## ZnGexSi1−xAs2 (x = 0.107) (I-42d), chemically disordered alloy
HSE06 results
calculated energy band gap: 1.77 eV

## Sc4NiPd2Zn (R-3m)
MACE-MPA-0 (machine-learned potential) results
volume: 17.8 A^3/atom

## C5H7CdCl2NO2 (P212121)
r²SCAN with spin–orbit coupling results
spin splitting ΔE_VB: 0.00 meV
spin splitting of the conduction band: 0.00 meV

## TiRuRhZn (P4mm)
r2SCAN results
mean imaginary part of the interband dielectric function from 800 to 2500 nm: 25

## Sr2Au3P (Pmm2)
r2SCAN results
P-site V_zz: -7.85 ×10²¹ V/m²
η of the EFG at P: 0.18

## MnCmTeO6 (C2/c)
HSE06 results
calculated E_g^dir: 3.05 eV
calculated energy gap including spin-orbit interaction: 2.97 eV

## alpha′-FeCo, temperature: 300 K
r2SCAN results
median heat-carrier MFP: 66 nm
median group velocity of heat-carrying phonons: 2.9 km/s
median relaxation time of heat-carrying phonons: 20 ps

## ScVO4 (P2/c), uniaxial strain ∥ [010]: -1.6%
r²SCANh results
calculated direct gap E_g,dir: 3.248 eV
experiment: unstrained ScVO4 (I41/amd): optical gap 3.49 eV (77 K, lowest band of the luminescence excitation spectrum)

## KPb2Cl5 (P21/c)
r²SCAN+rVV10 results
K a-axis RMS displacement at 298 K: 0.154 Å
rms displacement of K along the b axis at 298 K: 0.163 Å
root mean square atomic displacement (K, ∥ c, 298 K): 0.183 Å
Pb a-axis RMS displacement at 298 K: 0.133 Å
rms displacement of Pb along the b axis at 298 K: 0.137 Å
root mean square atomic displacement (Pb, ∥ c, 298 K): 0.137 Å

## La3BiO6 (R-3)
r2SCAN results
n(La 5d) per atom summed over filled states: 1.2
lanthanum 5d band centre (filled states only, valence band top at zero): -2.79 eV
n(La 4f) per atom summed over filled states: 0.2
lanthanum 4f band centre (filled states only, valence band top at zero): -2.02 eV
n(Bi 6s) per atom summed over filled states: 1.8
bismuth 6s band centre (filled states only, valence band top at zero): -8.19 eV

## ScNiZnAl (F-43m)
r2SCAN results
n(Sc 3d) per atom summed over filled states: 2.2
centroid of the occupied Sc 3d PDOS (E_F = 0): -2.11 eV
n(Ni 3d) per atom summed over filled states: 8.9
centroid of the occupied Ni 3d PDOS (E_F = 0): -1.79 eV
n(Zn 3d) per atom summed over filled states: 9.9
centroid of the occupied Zn 3d PDOS (E_F = 0): -7.80 eV

## W2ReS4Se2 (Cm), two-dimensional (2D) nanosheet, 1 layer thick
rVV10 results
cleavage energy: 0.51 J m⁻²

## wurtz-stannite Cu2CdSiS4, under biaxial strain of +0.75% in the (010) plane
r2SCAN results
calculated energy band gap: 1.38 eV
experiment: unstrained Cu2CdSiS4 (orthorhombic, Pmn21): band gap 2.45 eV

## Fr3Na2F5 (I4/mmm)
r2SCAN results
hole effective mass in the ab plane: 1.3 m₀

## CaP2 (P21/c), holes
r²SCAN with spin–orbit coupling results
remark: The undoped crystal's own electrons and holes change the coefficient by 10 μV/K or more up to 10¹⁸ per cm³ at 900 K, and the second set's often at heavier doping and lower temperature too. Those values hang on the gap, and on giving electrons and holes the same relaxation time. r2SCAN usually makes a gap too narrow. HSE06 gives these bands a gap of 1.52 eV
thermopower at 300 K for a doping level of 1e+18 cm⁻³: 479 uV/K
thermopower at 300 K for a doping level of 1e+19 cm⁻³: 284 uV/K
thermopower at 300 K for a doping level of 1e+20 cm⁻³: 110 uV/K
thermopower at 300 K for a doping level of 1e+21 cm⁻³: 33 uV/K

## P41212 Ti5Si4(001) on P4/nmm BaHfN2(001)
r²SCAN+rVV10 with HSE06 band edges results
remark: this method failed a lab check: a barrier's change between two metals on one substrate
n-type SBH: 0.148 eV
p-type SBH: 1.99 eV

## PdHf2O6 (Pbcn)
r2SCAN results
E_form: -2.61 eV/atom

## WC-type NbN
r2SCAN results
average second-order on-site IFC of Nb atoms: 448 N/m
average second-order on-site IFC of N atoms: 234 N/m

## YAu2Ge2 (I4/mmm)
r2SCAN results
avg. Bader charge (Y): 1.77 e
avg. Bader charge (Au): -0.73 e
avg. Bader charge (Ge): -0.16 e

## Ti3NiPt2 (Cmmm)
r2SCAN results
rigidity modulus: 81.6 GPa
elastic modulus (E): 215 GPa
Poisson's ratio ν: 0.32
volumetric mass density: 11.2 g/cc
bulk modulus −V(∂P/∂V): 193 GPa
universal anisotropy index A^U: 0.79

## Ti3B2(301) surface (P4/mbm)
r2SCAN results
γ_surf: 2.65 J m⁻²

## CaAu2Ge2 (I4/mmm)
r²SCAN+SOC results
density of states within about 0.4 eV of the Fermi energy: 0.301 states/eV per atom

## MgRh3In3 (R-3m)
r2SCAN results
ε_2^inter(3 eV): 6.4
ε_2^inter(5 eV): 6.7

## HgCdGeS4 (I-4)
HSE06 results
calculated energy band gap: 2.40 eV

## Sm4GaSbS9 (Aea2)
r²SCAN-L results
E_form: -1.75 eV/atom

## P2TeO6F2 (P-3)
r²SCAN+rVV10 results
volume: 14.1 A^3/atom

## AgCu6(010) surface (Immm), 5.2 Å thick film
r2SCAN results
γ_surf: 1.60 J m⁻²

## Nb4B3C2 (Cmcm)
r2SCAN results
largest phonon frequency in the Brillouin zone: 776 cm-1
average phonon frequency: 425 cm-1
Θ_D from the first moment of the phonon DOS: 816 K
widest phononic band gap: 134 cm-1
ZPE: 79.1 meV per atom
constant-volume specific heat (Cv, 298 K): 0.366 kJ/(kg K)

## Sc2C (Fd-3m)
r2SCAN results
Poisson's ratio ν_H in the Hill approximation: 0.238
polycrystalline P-wave velocity: 7.197 km/s
shear sound speed (polycrystalline): 4.222 km/s
Debye temperature derived from elastic moduli: 534.2 K

## MnRuPdGa (F-43m)
r2SCAN results
σ_abs/V for a small spherical nanoparticle in water at λ = 400–700 nm: 12 μm²/μm³
σ_abs/V for a small spherical nanoparticle in water at λ = 700–1350 nm: 5.6 μm²/μm³

## Y2Cu2Al3 (C2/m)
r2SCAN results
ρλ along the worst axis: 28.1 ×10⁻¹⁶ Ω m²

## Rb2CaSn (Cmcm)
r2SCAN results
volume: 52.1 A^3/atom